DFT results

1. Ga3GeMg6Si2 (#5), -2.4% biaxial strain in the (001) plane: PBEsol+D3(BJ) density of states N(E) averaged over approximately E_F ± 0.4 eV 0.218 states/eV per atom
2. CaMo2O4 (#59): r2SCAN+U vibrational free energy at 50 K 63 meV atom⁻¹, vibrational free energy at 100 K 62 meV atom⁻¹, vibrational free energy at 200 K 54 meV atom⁻¹, vibrational free energy at 298 K 38 meV atom⁻¹, vibrational free energy at 600 K -47 meV atom⁻¹, vibrational free energy at 1000 K -216 meV atom⁻¹
3. Ba4C2CuNaO10 (#121), at 6 GPa: HSE06 calculated minimum vertical band gap 3.672 eV
4. BaAg2MgV2O8 (P-3): r2SCAN shifted to the HSE06 gap real part of the refractive index at 589 nm with the electric field perpendicular to c 2.11, c-axis refractive index at 589 nm 2.16
5. Ge4SSe3 (#2), point defect Ga_{Ge}, site 2i at 0.24 0.87 0.38, in the growth that favours it most: r2SCAN+rVV10 with HSE06 band edges energy of formation for net charge +1 with the electron chemical potential at the VBM 0.87 eV, energy of formation for net charge 0 with the electron chemical potential at the VBM 1.18 eV, energy of formation for net charge -1 with the electron chemical potential at the VBM 1.63 eV
6. monoclinic GdNbO4(110) with a tetragonal Ca4Bi2O(001) overlayer: r2SCAN+rVV10 ideal work of separation 1.22 J m-2, minimum interfacial distance 2.27 Å, interface dipole 2.27 eV
7. Cd4HgTe5 (I-4m2), (100) surface, 6.9 Å film: rev-vdW-DF2 calculated electronic band gap 1.33 eV; vs experiment: bulk Cd4HgTe5 (alloy, F-43m): band gap = 1.05 eV (300 K, optical transmission)
8. IrRhPt10 (I4/mmm), +1.5% biaxial strain in the (001) plane: GGA-PBEsol lowest optical phonon frequency at Γ (imaginary shown as negative) 56.11 cm⁻¹